First-principles data

NiPtIrO6 (P-31c)
functional: r²SCAN+U
mean Ni Bader volume: 9.2 Å³
mean Pt Bader volume: 12.0 Å³
mean Ir Bader volume: 10.8 Å³
mean O Bader volume: 10.8 Å³

antiperovskite Ti3AlC(100)/cubic CsPbCl3(100) interface
functional: r²SCAN+rVV10
shortest interatomic distance across the interface: 2.41 Å
interfacial dipole: 0.85 eV

CaAu2Si2 (I4/mmm)
functional: r²SCAN
plasma energy: 5.70 eV
RMS Fermi velocity: 9.62 ×10⁵ m/s
ρ0 × λ: 14.9 ×10⁻¹⁶ Ω m²
smallest principal plasma frequency: 5.47 eV
maximum Drude plasma frequency: 6.13 eV
resistivity scaling figure of merit ρλ for the best axis: 13.1 ×10⁻¹⁶ Ω m²

Ti2Rh (I4/mmm)
functional: GGA-PBEsol
ΔEf: -0.64 eV/atom

CeThS4 (P4/mmm)
functional: r²SCAN
r2SCAN Eg w/o SOC: 0.89 eV

Ti2Ta2Ir (I4/mmm)
functional: r²SCAN
volume per atom: 16.4 A^3/atom

CaBeNbN3 (P21/m)
functional: r²SCAN
ΔE(VB1–VB2): 0.03 eV

Cs2AgBiCl6 double perovskite (Fm-3m), -2.4% biaxial strain in the (001) plane, other dimensions held
functional: r²SCAN+D3(BJ)-ATM
lowest optical-branch frequency at the BZ center (negative for an imaginary mode): -32.20 cm^-1
⟨ε∞⟩: 4.008
directionally averaged long-wavelength refractive index: 2.002
extraordinary minus ordinary refractive index: -0.030

CoBe4Al (F-43m), double counting: fixed, bands: r2scan, kelvin: 600
functional: r²SCAN+DMFT at 600 K with a fixed double counting
magnetic-ion contribution to the states at the poorer edge of the DMFT gap (0 if there is no gap or a wide band sets it): 0.00 %

CsAlTe3 (P21/c)
functional: r²SCAN
shear elastic modulus: 4 GPa
Young's modulus of elasticity: 11 GPa

orthorhombic SrV2O6(001)/orthorhombic Al2TiO5(010) interface
functional: r²SCAN+rVV10
work of interfacial separation: 1.32 J/m²
shortest interatomic distance across the interface: 1.97 Å
interfacial dipole: -0.904 eV

zinc-blende lanthanum nitride
functional: r²SCAN
volume per atom: 22.0 A^3/atom
experimental value: LaN (Fm-3m): volume 18.62 Å³/atom (diffraction)

Rb2Zn2O3 (P21/m), Li on Zn's site
functional: derived from HSE06, and from the study of a defect (r²SCAN, against HSE06's band edges, with one trapped carrier's self-interaction removed)
depth of the dopant acceptor level from the nearest band edge: 1.28 eV

Ti4IrAu (P4/mmm)
functional: vdW-DF2
N(E) within ~0.2 eV of EF: 0.559 states/eV per atom

Y6WO12 (R-3)
functional: r²SCAN
sum of the 0 K compliance matrix elements S11 and S12: 3.44 1/TPa
S13 at 0 K: -1.23 1/TPa
S33 at 0 K: 4.62 1/TPa

Ga0.875In0.125N–In0.25Al0.4375Ga0.3125N heterointerface, pseudomorphic on Ga0.875In0.125N(0001)
functional: HSE06 + SOC
calculated Eg(In0.125Ga0.875N): 2.689 eV
calculated Eg(In0.25Al0.4375Ga0.3125N): 2.896 eV

Hf3NiRh2InAl2 (Amm2)
functional: r²SCAN
shear elastic modulus: 62.5 GPa
Young's modulus of elasticity: 166 GPa
transverse contraction ratio: 0.32
mass density: 10.6 g cm⁻³
K: 157 GPa
AU: 1.8

Hf6CrAs2 (P-62m)
functional: r²SCAN
ΔEf: -0.55 eV/atom

Fe3B2 (P4/mbm)
functional: r²SCAN
bulk modulus B: 235 GPa

Cd2Zn2S3Te (R3m), ε_biax = -3% in the (0001) plane
functional: r²SCAN
lowest optical-branch frequency at the BZ center (negative for an imaginary mode): 19.64 cm^-1

Ti4SnPN2 (11-20) (P-6m2), film thickness 4.7 Å
functional: GGA-PBEsol
E_vac − EF: 3.71 eV

BaHf(BO3)2 (R-3c), Be_B, under the most favorable growth conditions for the defect
functional: r²SCAN with HSE06 band edges
remark: further charges may be stable
energy of defect formation with the Fermi level at the gap centre: 0.12 eV

Mg8Au2Sn (Cm)
functional: r²SCAN
electronic DOS at the Fermi energy: 0.30 per eV per atom

Pt5Sb2 (C2/c), antimony-121 Mössbauer spectra
functional: r²SCAN
antimony isomer shift referenced to InSb: 1.17 mm/s
Sb Mössbauer quadrupole coupling constant e²qQ: 3.07 mm/s
main component Vzz of the EFG tensor at Sb: -7.00 ×10²¹ V/m²
asymmetry parameter η of the Sb EFG tensor: 0.27

TaRu3Si2 (P4/mmm)
functional: r²SCAN
electronic DOS at the Fermi energy: 0.55 per eV per atom

Sr5Cu12ZrSi6Se24 (C2)
functional: r²SCANh
remark: the magnetic order is undecided
site magnetic moment (max.): 1.08 μB
μ_0M_s: 0.02 T

dichromium pentoxide (Pmmn)
functional: r²SCAN+U+rVV10
cV(298 K): 0.656 J g⁻¹ K⁻¹

TiRh4Zn3 (I4/mmm)
functional: r²SCAN
optical absorption per unit volume of a small spherical particle in water between 400 and 700 nm: 11 μm²/μm³
optical absorption per unit volume of a small spherical particle in water between 700 and 1350 nm: 4.8 μm²/μm³

orthorhombic Cu2SnTe3(101)/trigonal Ge2Sb2Te5(0001) interface
functional: r²SCAN+rVV10
remark: this method failed a lab check: work of separation
work of interfacial separation: 0.412 J/m²

Sr2BiRhO6 (111) (C2/m)
functional: r²SCAN
E_vac − EF: 5.08 eV

FeNi3 (I4/mmm), dilute Pd solute
functional: r²SCAN
remark: it replaces Ni
ΔH_sol at saturation: 0.35 eV
ΔV: 5.3 Å³ per solute atom
solute magnetic moment: 0.2 μB

tetragonal CdZnTe2(001) [zincblende (100)] covered by tetragonal SrGa4(112)
functional: r²SCAN+rVV10 with HSE06 band edges
remark: this method failed a lab check: a barrier's change between two metals on one substrate
electron barrier height: 0.537 eV
hole barrier height: 0.992 eV